Simulation summary

We ran r²SCAN+rVV10 on SSe₃TaTl₃ (R3m) and found that its effective hole mass parallel to the ab plane is 1.2 m_e and its mh* (∥ c) is 0.42 m_e.

We ran r²SCAN on Au₉Ca₃Pd₂ (Immm) and found that its (ρλ)_max (worst transport axis) is 27.3 ×10⁻¹⁶ Ω m².

We ran r²SCAN on In₄Rh₅Zn (P4/mmm) and found that its indium 5p occupation number per atom is 2.0 and its mean energy of the filled indium 5p states measured from the Fermi level is -4.27 eV.

When Cu₆Ga₃Zn (P2₁/m) is calculated with r²SCAN, the electronic density of states at the Fermi level N(EF) is 0.25 per eV per atom.

We ran r²SCAN on IrZn₄ (Im3̄m) and found that its minimum iridium–zinc bond distance d_min is 2.47 Å.

We ran r²SCAN+rVV10 shifted to the HSE06 gap on Pt2BrCl (R3m) and found that its long-wavelength index of refraction is 3.60, its optical dielectric constant is 12.9, its index of refraction at 589 nm is 5.55, its static electronic birefringence is 0.503, its double refraction for 589 nm light is 1.707 and its direct absorption onset at α = 1 μm⁻¹ is 1.69 eV.

When NbS2 (P-6m2) is calculated with r²SCAN+rVV10, the total magnetic moment per atom is 0.28 Bohr magnetons per atom.

We ran GGA-PBEsol on HfO2 (P42/nmc) (+1.5% biaxial strain in the (110) plane) (remark: without LO-TO splitting) and found that its maximum zone-center phonon frequency (no LO-TO splitting) is 657 cm^-1. Experimentally, unstrained HfO2 (monoclinic, P21/c) has a highest zone-centre phonon of 774 cm⁻¹ (highest Raman-active mode, Raman spectroscopy).

When Zr3Pt (Cmcm) is calculated with N12, the volume is 20.8 Å3/atom.

We ran r²SCAN+D3(BJ) on HfSSe₅V₂ (P3m1) (on the lattice of HfZr2SSe5) and found that its ⟨dNN⟩ is 2.576 Å and its mean distance between the vanadium site and the 6 closest atoms is 2.550 Å.

We ran HSE06 on Br₇K₃Sn₂ (I4/mmm) and found that its calculated Eg is 1.24 eV.

We ran r²SCAN+D4 on AlInO₂ (I4mm) and found that its calculated minimum direct energy gap is 3.068 eV.

When holes in Sr4LaO(BO3)3 (Cm) is calculated with r²SCAN + spin-orbit coupling, the Seebeck coefficient α for a doping density of 1e+18/cm³ at 600 K is 772 μV/K, the Seebeck coefficient α for a doping density of 1e+19/cm³ at 600 K is 574 μV/K, the Seebeck coefficient α for a doping density of 1e+20/cm³ at 600 K is 375 μV/K and the Seebeck coefficient α for a doping density of 1e+21/cm³ at 600 K is 177 μV/K.

When Er₂InNi₂ (Cmmm) is calculated with r²SCAN, the erbium 5d occupation number per atom is 2.2, the mean energy of the filled erbium 5d states measured from the Fermi level is -2.37 eV, the nickel 3d occupation number per atom is 8.9, the mean energy of the filled nickel 3d states measured from the Fermi level is -1.96 eV, the indium 5s occupation number per atom is 1.2 and the mean energy of the filled indium 5s states measured from the Fermi level is -5.79 eV.

We ran PBEsol+D3(BJ) on lithium gallium selenide (P4̄m2) and found that its electron effective mass m* is 0.16 m_e.

We ran HSE06 + spin-orbit coupling on As₄Ba₂CaIn₂ (C2/m) and found that its Seebeck coefficient at zero doping and T = 600 K is -262 μV/K and its Seebeck coefficient at zero doping and T = 900 K is -178 μV/K.

We ran r²SCAN+rVV10 on CaRhSn (P4/nmm) and found that its ΔEf is -0.73 eV per atom.

We ran HSE06 on F₃InTl (I4/mmm) and found that its length of lattice vector a is 4.344 Å, its c-axis length is 20.41 Å, its mass density is 6.490 g cm⁻³, its ⟨dNN⟩ is 2.295 Å and its shortest nearest-neighbor distance is 2.098 Å.

When AsBa₄P₂ (I4̄2d) is calculated with r²SCAN+rVV10, the mean Bader effective charge QB of Ba is 1.28 e, the mean Bader effective charge QB of As is -1.66 e and the mean Bader effective charge QB of P is -1.72 e.

When FMgNSe₂Y₂ (P2₁/m) is calculated with r²SCAN+rVV10, the mass density is 4.90 g cm⁻³, the ΔE vs. competing phases is 22 meV atom⁻¹ and the cohesive energy Ec is 5.48 eV per atom.

We ran r²SCAN on Ba₂IrO₄ (I4₁/acd) and found that its local magnetic moment on Ir is 0.45 μ_B. In the lab, Ba2IrO4 (I4/mmm) shows an ordered moment of 0.34 μB (for Ir, muon spin rotation).

We ran r²SCAN on As_Si substitutional defect at the Si(001)-SiO₂ interface, graded-interface model (1.69×10¹⁴ per cm²) (remark: a nearly equal site gives another shift; energies inside the oxide are probably several eV too high; an idealized interface; this method failed its lab check) and found that its energy difference ΔE (O site in the bulk-like region of SiO₂ minus main interfacial site) is 1.07 eV.

We ran r²SCAN+rVV10 on CrSe₄Tl₂Zn₂ (C2/m) and found that its hole eff. mass (22° from [101]) is 0.82 m_e, its mh* along b is 2.3 m_e and its hole eff. mass (19° from [101̄]) is 18 m_e.

When Au4Ga3Sb3 (P3m1) is calculated with HSE06, the calculated E_gap with SO coupling is 0.00 eV.